Compound  Space group  System  Method  Remark  Average volume per atom [Å³/atom]  observed
TiWCN  Pmn21  -  GGA-PBEsol  -  10  -
monoclinic Li<sub>2</sub>SO<sub>4</sub>·H<sub>2</sub>O  P2<sub>1</sub>, #4  -  RPBE  -  12  volume 10.33 Å³/atom (diffraction)
orthorhombic (O<sub>2</sub>)Zn<sub>2</sub>F<sub>5</sub>  Cmmm, #65  -  r²SCAN  -  11  -
tetragonal Cs<sub>2</sub>AgCl  P4/mmm, #123  -  SevenNet-l3i5 (machine-learned potential)  -  42  -
Pd3HfSe5  R3  -  HSE06  -  20  -
rhombohedral LuAlH<sub>6</sub>  R-3m, #166  P = 8 GPa  HSE06  -  7  -
C14 SrMg<sub>2</sub>  -  -  GGA-PBEsol  -  30  volume 31.40 Å³/atom (diffraction)
cubic Sr<sub>2</sub>LuFeO<sub>6</sub>  Fm-3m, #225  (001) in-plane biaxial strain of -1%  r²SCAN  not the ground state  13  -